At the r²SCAN level, Mg3V2O8 (Cmce) (at 300 K) shows a lattice thermal conductivity of 9.5 W/mK, a lattice thermal conductivity κ_pure of isotopically pure material of 9.5 W/mK, a lattice thermal conductivity including grain-boundary scattering (100 nm grains) of 6.0 W/mK, a lattice thermal diffusivity of 3.5 mm²/s, an isochoric volumetric heat capacity of 2.69 MJ/(m³ K) and a specific-heat-weighted anharmonic phonon linewidth in percent of frequency of 1.4. According to r²SCAN+rVV10, GeAsSe (Pnna) (at 300 K) has a κ_lat (a axis) of 4.8 W/mK, a lattice thermal conductivity κl in the b direction of 5.3 W/mK and a phonon thermal conductivity parallel to c of 0.79 W/mK. According to r²SCAN+rVV10, In(TeO3)Cl (P21/c) (at 600 K) has a lattice thermal conductivity of 2.2 W/mK, a lattice thermal conductivity κ_pure of isotopically pure material of 2.2 W/mK, a lattice thermal conductivity including grain-boundary scattering (100 nm grains) of 1.8 W/mK, a lattice thermal diffusivity of 0.93 mm²/s, an isochoric volumetric heat capacity of 2.38 MJ/(m³ K) and a specific-heat-weighted anharmonic phonon linewidth in percent of frequency of 4.8. According to r²SCAN+U, MgMn2O4 (I41/amd) (at 300 K) has a κ_lat (a axis) of 24 W/mK, a lattice thermal conductivity κl in the b direction of 24 W/mK and a phonon thermal conductivity parallel to c of 14 W/mK. At the r²SCAN level, Li₃BO₃ (No. 14) (600 K) shows a κ_lat (a axis) of 3.9 W/mK, a lattice thermal conductivity κl in the b direction of 3.2 W/mK and a phonon thermal conductivity parallel to c of 4.2 W/mK. According to r²SCAN+rVV10, lead tin telluride (PbSnTe₂) (No. 160) (300 K) has a κ_lat (a axis) of 1.1 W/mK, a lattice thermal conductivity κl in the b direction of 1.1 W/mK and a phonon thermal conductivity parallel to c of 0.67 W/mK. In the lab, Pb0.5Sn0.5Te (alloy, Fm-3m) shows a thermal conductivity of 0.77 W/(m K) (295 K, less the electrons' part). According to r²SCAN+rVV10, silver vanadium selenide (Ag₃VSe₄) (No. 215) (300 K) has a lattice thermal conductivity of 1.2 W/mK, a lattice thermal conductivity κ_pure of isotopically pure material of 1.2 W/mK, a lattice thermal conductivity including grain-boundary scattering (100 nm grains) of 0.87 W/mK, a lattice thermal diffusivity of 0.90 mm²/s, an isochoric volumetric heat capacity of 1.39 MJ/(m³ K) and a specific-heat-weighted anharmonic phonon linewidth in percent of frequency of 4.5. At the r²SCAN level, Ba3SrRu2O9 (C2/c) (at 300 K) shows a κ_lat (a axis) of 0.86 W/mK, a lattice thermal conductivity κl in the b direction of 0.79 W/mK and a phonon thermal conductivity parallel to c of 0.80 W/mK. According to r²SCAN+rVV10, HgCd2Se3 (Cc) (at 300 K) has a lattice thermal conductivity of 0.70 W/mK, a lattice thermal conductivity κ_pure of isotopically pure material of 0.71 W/mK, a lattice thermal conductivity including grain-boundary scattering (100 nm grains) of 0.57 W/mK, a lattice thermal diffusivity of 0.50 mm²/s, an isochoric volumetric heat capacity of 1.40 MJ/(m³ K) and a specific-heat-weighted anharmonic phonon linewidth in percent of frequency of 4.3. At the r²SCAN+rVV10 level, Ba₂OTe (No. 129) (300 K) shows a κ_lat (a axis) of 3.6 W/mK, a lattice thermal conductivity κl in the b direction of 3.6 W/mK and a phonon thermal conductivity parallel to c of 1.6 W/mK. At the r²SCAN level, AgZn2AlS4 (I-42m) (at 600 K) shows a lattice thermal conductivity of 1.8 W/mK, a lattice thermal conductivity κ_pure of isotopically pure material of 1.8 W/mK, a lattice thermal conductivity including grain-boundary scattering (100 nm grains) of 1.2 W/mK, a lattice thermal diffusivity of 0.92 mm²/s, an isochoric volumetric heat capacity of 1.97 MJ/(m³ K) and a specific-heat-weighted anharmonic phonon linewidth in percent of frequency of 4.8. According to r²SCAN, beryllium zinc tin arsenide (BeZnSn₂As₄) (No. 121) (600 K) has a lattice thermal conductivity of 8.9 W/mK, a lattice thermal conductivity κ_pure of isotopically pure material of 9.1 W/mK, a lattice thermal conductivity including grain-boundary scattering (100 nm grains) of 4.5 W/mK, a lattice thermal diffusivity of 5.2 mm²/s, an isochoric volumetric heat capacity of 1.70 MJ/(m³ K) and a specific-heat-weighted anharmonic phonon linewidth in percent of frequency of 1.5. At the r²SCAN+U level, copper magnesium cobalt fluoride (CuMgCoF₆) (No. 15) (600 K) shows a lattice thermal conductivity of 2.0 W/mK, a lattice thermal conductivity κ_pure of isotopically pure material of 2.0 W/mK, a lattice thermal conductivity including grain-boundary scattering (100 nm grains) of 1.9 W/mK, a lattice thermal diffusivity of 0.56 mm²/s, an isochoric volumetric heat capacity of 3.56 MJ/(m³ K) and a specific-heat-weighted anharmonic phonon linewidth in percent of frequency of 7.4. According to r²SCAN, SrCaZnAsP (No. 36) (600 K) has a κ_lat (a axis) of 1.9 W/mK, a lattice thermal conductivity κl in the b direction of 0.99 W/mK and a phonon thermal conductivity parallel to c of 1.2 W/mK. At the r²SCAN level, Ag2ScInO4 (P-3m1) (at 600 K) shows a lattice thermal conductivity of 9.1 W/mK, a lattice thermal conductivity κ_pure of isotopically pure material of 9.1 W/mK, a lattice thermal conductivity including grain-boundary scattering (100 nm grains) of 6.4 W/mK, a lattice thermal diffusivity of 3.3 mm²/s, an isochoric volumetric heat capacity of 2.75 MJ/(m³ K) and a specific-heat-weighted anharmonic phonon linewidth in percent of frequency of 8.0. According to r²SCAN+U, calcium nickel platinum oxide (CaNiPt₃O₈) (No. 166) (300 K) has a lattice thermal conductivity of 22 W/mK, a lattice thermal conductivity κ_pure of isotopically pure material of 22 W/mK, a lattice thermal conductivity including grain-boundary scattering (100 nm grains) of 11 W/mK, a lattice thermal diffusivity of 9.9 mm²/s, an isochoric volumetric heat capacity of 2.23 MJ/(m³ K) and a specific-heat-weighted anharmonic phonon linewidth in percent of frequency of 1.0.